{"compound": "rhombohedral Ag₂InGa", "space_group": "R3̄m, No. 166", "method": "r2SCAN meta-GGA", "Fermi-level density of states [per eV per atom]": 0.33}
{"compound": "monoclinic CdSbO₂F", "space_group": "P2₁/m, No. 11", "system": "uniaxial [010] strain of -2%", "method": "SevenNet-l3i5+D3(BJ) (machine-learned potential)", "strain energy Es [meV/atom]": 1.670, "applied uniaxial stress (σ > 0 for tension) [GPa]": -1.677}
{"compound": "orthorhombic Ba₂In₂O₅", "space_group": "Ima2, No. 46", "system": "Va_Ba migration, ion charge: 2, path: the easiest", "method": "HSE06 on a learned potential's paths", "diffusion barrier [eV]": 1.58}
{"compound": "orthorhombic Zr₃Cu₃Zn₈", "space_group": "Immm, No. 71", "method": "r2SCAN meta-GGA", "distance between nearest zinc atoms [angstrom]": 2.40, "nearest-neighbour bond length d(Cu–Zn) [angstrom]": 2.43, "nearest-neighbour bond length d(Zr–Cu) [angstrom]": 2.86, "nearest-neighbour bond length d(Zr–Zn) [angstrom]": 2.91}
{"compound": "tetragonal V₂MoPd", "space_group": "P4/mmm, No. 123", "method": "r2SCAN meta-GGA", "lattice parameter a [angstrom]": 3.082, "c lattice constant [angstrom]": 6.013, "ρ [g/cm³]": 8.843, "average nearest-neighbour interatomic distance [angstrom]": 2.620, "min. internuclear distance [angstrom]": 2.592}
{"compound": "monoclinic NaVO(AsO₄)", "space_group": "P2₁/c, No. 14", "method": "r²SCAN+U", "energy above the hull (EAH) [meV/atom]": 0.0, "ρ [g/cm³]": 4.03}
{"compound": "InAs(100)/PbS(100) stack", "method": "r²SCAN+rVV10 with HSE06 band edges", "valence band discontinuity ΔEv (positive if higher in InAs) [eV]": 0.198}
{"compound": "tetragonal InAs", "space_group": "P4₂/mnm, No. 136", "system": "(0 0 1) surface, 6.5-Å-thick slab", "method": "PBEsol+D3(BJ)", "surface ionization energy [eV]": 4.81, "experimental value": "InAs (F-43m): surface ionisation energy 5.3 eV (photoemission threshold)"}
{"compound": "rhombohedral PtNi", "space_group": "R3̄m, No. 166", "system": "biaxially strained by +1% in the (112̄0) plane", "method": "optB86b-vdW", "DOS near EF (about ±0.2 eV) [states/eV per atom]": 1.520, "average vF [10⁵ m/s]": 3.213, "electron spin polarization in an energy window around EF [%]": -65.36, "maximum local spin moment [Bohr magnetons]": 0.761, "experimental value": "unstrained Ni0.5Pt0.5 (alloy, Fm-3m): ordered moment 0.28 μB (for Ni, magnetic diffuse neutron scattering)"}
{"compound": "Mg3Pd4Ga", "space_group": "I4/mmm", "method": "r2SCAN meta-GGA", "nearest-neighbour bond length d(Mg–Pd) [angstrom]": 2.67, "nearest-neighbour bond length d(Pd–Ga) [angstrom]": 2.67}
{"compound": "La3SiN", "space_group": "P4/mbm", "method": "r²SCAN+rVV10", "nearest-neighbour bond length d(La–N) [angstrom]": 2.52, "nearest-neighbour bond length d(La–Si) [angstrom]": 3.19}
{"compound": "tetragonal YIr₂PdB", "space_group": "P4/mmm, No. 123", "method": "r2SCAN meta-GGA", "reflectance (λ = 450 nm) [%]": 50, "reflectance (λ = 550 nm) [%]": 53, "reflectance (λ = 633 nm) [%]": 51, "reflectance (λ = 650 nm) [%]": 50}
{"compound": "orthorhombic BiSbSe₃", "space_group": "Pnma, No. 62", "method": "r²SCAN+rVV10", "energy above the hull (EAH) [meV/atom]": 13, "atomization energy per atom [eV per atom]": 3.04, "ρ [g/cm³]": 6.35, "formation energy per atom including spin-orbit coupling [eV per atom]": -0.292}
{"compound": "cubic Sc₂RuRh", "space_group": "Fm3̄m, No. 225", "method": "r2SCAN meta-GGA", "shear elastic modulus [GPa]": 67.5, "elastic modulus (E) [GPa]": 176, "transverse contraction ratio": 0.31, "ρ [g/cm³]": 7.46, "modulus of hydrostatic compression [GPa]": 153, "universal anisotropy": 0.29}
{"compound": "rhombohedral GaCoF₆", "space_group": "R3̄, No. 148", "method": "r2SCAN meta-GGA", "cell volume per atom [A^3/atom]": 11.6}
{"compound": "Hf2TaReS4Se4", "space_group": "C2/m", "method": "r²SCAN+D3(BJ)", "frequency of the lowest Γ-point optical mode (negative values denote imaginary frequencies) [cm^-1]": -107.6}